Calculated properties

1. rhombohedral Al4C3 [R-3m]: first-order quasi-harmonic phonons in HSE06 (with r2SCAN's k-mesh correction) Reuss bulk modulus at 300 K by HSE06 167.3 GPa, mean linear thermal expansion from 300 to 1000 K by HSE06 7.5 10⁻⁶/K, mean linear thermal expansion at 300 K by HSE06 5.6 10⁻⁶/K, mean Grüneisen parameter at 300 K by HSE06 1.20, heat capacity at constant pressure at 300 K by HSE06 115.5 J/(mol K), thermal pressure coefficient at 300 K by HSE06 2.83 MPa/K [experimental value: bulk modulus 233 GPa, heat capacity 27.91 cal/(mol K) (298 K)]
2. rutile magnesium fluoride (MgF2) [P4_2/mnm]: first-order quasi-harmonic phonons in HSE06 (with r2SCAN's k-mesh correction) Reuss bulk modulus at 300 K by HSE06 94.0 GPa, mean linear thermal expansion from 300 to 1000 K by HSE06 13.3 10⁻⁶/K, mean linear thermal expansion at 300 K by HSE06 11.0 10⁻⁶/K, mean Grüneisen parameter at 300 K by HSE06 1.04, heat capacity at constant pressure at 300 K by HSE06 61.8 J/(mol K), thermal pressure coefficient at 300 K by HSE06 3.17 MPa/K [experimental value: bulk modulus 99.1 GPa, linear thermal expansion coefficient 10.4 10⁻⁶/K (ceramic, 300 K, hot pressed), Grüneisen parameter 1.211 (rutile, 293 K, using Hill average bulk modulus, pulse ultrasonic), heat capacity 61.59 J/(mol K) (298.15 K, evaluated compilation)]